DFT results

Crystal & Symmetry & Case & Theory & Remark & Result & expt. \\
\hline
Nb$_{6}$SrO$_{16}$ & Cm, No. 8 & - & r2SCANh & without LO-TO splitting & highest optical phonon frequency at Γ 883 1/cm & - \\
LaPtAs & I41md & - & HSE03 & - & single-crystal elastic constant C33 215.0 GPa; single-crystal elastic constant C44 36.81 GPa; Poisson's ratio from the Hill-averaged bulk and shear moduli 0.330; longitudinal sound speed in the polycrystalline material 4.149 km s⁻¹; transverse elastic wave velocity in the polycrystal 2.089 km s⁻¹; elastic-constant Debye temperature T$_{D}$ 246.6 K & - \\
lanthanum orthoantimonate (LaSbO$_{4}$) & C2/c, No. 15 & at 300 K & r²SCAN & - & 100 × F$_{cubic}$/F$_{harmonic}$ at classical thermal displacements 14; four-phonon scattering as a percentage of all scattering of heat-carrying phonons 4; coherence contribution to lattice thermal conductivity in percent 4 & - \\
Cr$_{2}$Zr$_{2}$Si$_{2}$C & C2/m, No. 12 & - & r²SCAN & The state that began with all its spins parallel has moments of quite other sizes, and lies 70 meV per spin above this order in r2SCAN, which is far less than in the model. So its spins don't follow the model, and none of these values can be relied on & mean-field ordering temperature 840 K; Curie-Weiss temperature θ$_{CW}$ -478 K; maximum magnon velocity 89 km s⁻¹ & - \\
La$_{2}$BaSe$_{4}$ & Pnma, No. 62 & at 600 K & r2SCAN+rVV10 & - & a-axis phonon thermal conductivity κ$_{ph}$ 0.63 W m-1 K-1; phonon thermal conductivity along b 1.1 W m-1 K-1; lattice thermal conductivity along the c axis 0.69 W m-1 K-1 & - \\
HfZnSr$_{2}$S$_{5}$ & Cmc2$_{1}$, No. 36 & (100) slab, HfZnSr2S5-terminated, with HfZnSr2S5 beneath, from the bulk band edges & HSE & - & surface EA 3.70 eV & - \\
MnTlLiCl$_{6}$ & P312, No. 149 & - & r2SCAN+U+rVV10 & - & average on-site plus induced spin moment μ$_{s}$ per Mn 5 μB & - \\
Ir$_{2}$Os & P$\bar{3}$m1, No. 164 & - & r2SCAN+rVV10 & - & bulk modulus B 404 GPa & - \\
Fd-3m LuIr2(110) on Im-3m V(110) & - & - & r2SCAN+rVV10 & - & work of separation 5.41 J/m2; shortest interfacial contact distance 2.33 Å; work function difference (LuIr$_{2}$ minus V) -0.17 eV & - \\
Ir$_{2}$RhFe & P4/mmm, No. 123 & - & r²SCAN & - & average QTAIM atomic volume of Fe 9.4 Å^3; average QTAIM atomic volume of Rh 13.1 Å^3; average QTAIM atomic volume of Ir 15.9 Å^3 & - \\
C$_{15}$H$_{19}$NO$_{4}$S & P2$_{1}$, No. 4 & - & r2SCAN with spin–orbit coupling & - & SOC-induced valence-band spin splitting 0.00 meV; energy separation of the spin-split conduction bands 0.00 meV & - \\
Zr3Cu4Sn4 & Immm & - & r²SCAN & - & reflectance (λ = 450 nm) 51 %; reflectance (λ = 550 nm) 53 %; reflectance (λ = 633 nm) 51 %; reflectance (λ = 650 nm) 51 % & - \\
trinickel tetrasulfide (Ni$_{3}$S$_{4}$) & Fd$\bar{3}$m, No. 227 & - & LDA & - & volume per atom 14.0 Å³ per atom & volume 15.10 Å³/atom (diffraction) \\
Zn$_{2}$Co$_{2}$Mo & Cmmm, No. 65 & - & r²SCAN & - & density of states at the Fermi level 0.49 per eV per atom & - \\
TiO2(B) & C2/m & S on O's site, site 4i at 0.13 0 0.5 & HSE & further charges may be stable & transition level ε(4+/2+) measured from the VBM 2.37 eV; transition level ε(4+/2+) measured down from the CBM 2.01 eV; transition level ε(2+/0) measured from the VBM 2.77 eV; transition level ε(2+/0) measured down from the CBM 1.60 eV & - \\
CoSF & P3m1, No. 156 & - & r2SCAN+rVV10 & without LO-TO splitting & highest optical phonon frequency at Γ 478 1/cm & - \\